First-principles data

We ran diffusion Monte Carlo on cohesion (with LDA's fixed nodes) on Rb2Se4Te (C2/m, No. 12) and found that its cohesive energy E_coh from diffusion quantum Monte Carlo is 2.77 eV/atom.
We ran r2SCAN with HSE06 band edges on a nitrogen substitutional on oxygen in Y4Al2O9 (yttrium aluminum monoclinic) (P2_1/c, No. 14) (atomic position 4e: 0.11, 0.74, 0.54) and found that its ZPL (e⁻ capture at q = 0) is 3.66 eV, its Franck-Condon shift d_FC for capture of an electron by a center of charge 0 is 1.45 eV, its average phonon energy for electron capture in charge state 0 is 56 meV, its lower bound on the Huang–Rhys factor S for electron capture in charge state 0 is 25.8 and its vertical emission energy for radiative electron capture by the 0 state is 2.21 eV.
When FGaO4V2 (C2/m, No. 12) is calculated with r2SCAN+U, the formation energy from the elements is -2.52 eV/atom.
When MnWO3 (R-3) is calculated with r2SCAN+U, the magnetic polarization J is 0.59 T.
We ran PET-OMat-S (machine-learned potential) on BaZrO3 (BZO) (I4/mcm, No. 140) (shear strain of +4.5% between the [110] and [001] directions) (remark: doubtful) and found that its strain energy E_s is 8.084 meV atom⁻¹ and its shear stress is 3.791 GPa.
When AlBaInTe4 (P4/nbm, No. 125) (calculated at 600 K) is calculated with r2SCAN+rVV10, the median phonon MFP for thermal transport is 17 nm, the v_median of heat-carrying phonons is 1.5 km s⁻¹ and the median phonon lifetime (heat-carrying modes) is 10 ps.
When CeCl8Cs2 (C2/m, No. 12) is calculated with r2SCAN+rVV10, the calculated VBM–CBM gap is 1.77 eV.
We ran HSE06 with spin–orbit coupling on electrons in cinnabar (HgS) (P3221) and found that its maximum PF/τ at 300 K with a Seebeck coefficient of at least 100 μV/K in magnitude is 3.3 ×10¹⁰ W/(m K² s), its maximum PF/τ at 600 K with a Seebeck coefficient of at least 100 μV/K in magnitude is 9.5 ×10¹⁰ W/(m K² s) and its maximum PF/τ at 900 K with a Seebeck coefficient of at least 100 μV/K in magnitude is 39 ×10¹⁰ W/(m K² s).
When Ti2Pt9Au (P4/mmm) is calculated with r²SCAN, the elastic stiffness constant C11 is 336 GPa, the elastic stiffness constant C12 is 208 GPa, the elastic stiffness constant C13 is 195 GPa, the elastic stiffness constant C33 is 332 GPa, the elastic stiffness constant C44 is 90.2 GPa and the elastic stiffness constant C66 is 124 GPa.
When CuGaPdSc (F-43m, No. 216) is calculated with r²SCAN, the K_0 is 128 GPa.
We ran HSE06 with spin–orbit coupling on the interface of In0.375Ga0.625As0.4375P0.5625 with InxAl1−xP (x = 0.75) (substrate: GaAs(001)) and found that its ΔE_c (In0.75Al0.25P relative to In0.375Ga0.625As0.4375P0.5625) is 0.211 eV, its ΔE_v (In0.375Ga0.625As0.4375P0.5625 relative to In0.75Al0.25P) is 0.316 eV, its calculated bandgap of In0.375Ga0.625As0.4375P0.5625 is 1.476 eV and its calculated bandgap of In0.75Al0.25P is 2.002 eV.
We ran r²SCAN on AgLaO8SSe (P3m1, No. 156) (biaxially strained by +2.4% in the (0001) plane) and found that its strain energy E_s is 4.538 meV atom⁻¹ and its mean in-plane normal stress in the tension-positive convention is 1.988 GPa.
We ran r2SCAN+rVV10 on a NiSi(001)/ZrSiO4(110) stack and found that its shortest nearest-neighbour distance across the interface is 1.76 Å and its interface dipole is 0.392 eV.
We ran r²SCAN on Ca3Ge2Pd3 (Pnma, No. 62) and found that its volume is 21.4 Å3/atom.
When HfSbSe4 (C2/m, No. 12) is calculated with r2SCAN+rVV10, the wavelength of the dip in R(λ) is 430 nm and the reflectance at the local minimum of the reflection spectrum is 28 %.
When CoCu2Ti4 (R-3m) is calculated with PBEsol+DMFT, the calculated VBM–CBM gap is 0.00 eV.
When CdTe2Zn (P3m1, No. 156) (calculated at 300 K) is calculated with r2SCAN+rVV10, the a-axis phonon thermal conductivity κ_ph is 5.0 W m-1 K-1, the phonon thermal conductivity along b is 5.0 W m-1 K-1 and the κ_lat (c axis) is 4.6 W m-1 K-1. In the lab, Cd0.5Zn0.5Te (alloy, F-43m) shows a thermal conductivity of 2.473 W/(m K) (295 K, photopyroelectric diffusivity and effusivity).
When AuSc2Y (Cmcm, No. 63) is calculated with r²SCAN, the ρλ along the worst axis is 98.7 ×10⁻¹⁶ Ω m² and the degree of transport spin polarisation is 11 %.
We ran HSE06+D3 on AgGa2LiSe4 (I-4, No. 82) and found that its magnetic moment is 0.00 μB per atom.
We ran r²SCAN on Pt6In5B2 (P-62m) and found that its modulus of rigidity (G) is 57.3 GPa, its elastic modulus is 152 GPa, its Poisson's coefficient ν is 0.33, its crystallographic density D_x is 13 g/cm3, its bulk modulus is 146 GPa and its Ranganathan–Ostoja-Starzewski anisotropy index is 0.49.
When the Ge 3d core level of CaAu2Ge2 (I4/mmm) (reference: germanium, in space group 227) is calculated with r²SCAN, the binding energy with respect to E_F is 29.14 eV, the core-level binding energy shift is -0.22 eV, the initial-state contribution to the binding energy shift is 0.12 eV and the relaxation contribution to the binding energy shift is -0.34 eV.
We ran LDA on the (11-20) surface of Au2SnSb (R-3m) (6.1 Å film) and found that its workfunction is 4.65 eV.
We ran PET-OMAD-S (machine-learned potential) on As2CaZn2 (P-3m1, No. 164) (biaxially strained by -3% in the (0001) plane) and found that its strain energy E_s is 17.25 meV atom⁻¹ and its mean in-plane normal stress in the tension-positive convention is -4.797 GPa.
We ran r²SCAN on GaHf4N2 (Cmcm, No. 63) and found that its Hf 5d electron count per atom (filled states) is 2.8, its mean energy of the filled hafnium 5d states measured from the Fermi level is -3.05 eV, its Ga 4s electron count per atom (filled states) is 1.1, its mean energy of the filled gallium 4s states measured from the Fermi level is -7.44 eV, its Ga 4p electron count per atom (filled states) is 2.5 and its mean energy of the filled gallium 4p states measured from the Fermi level is -2.89 eV.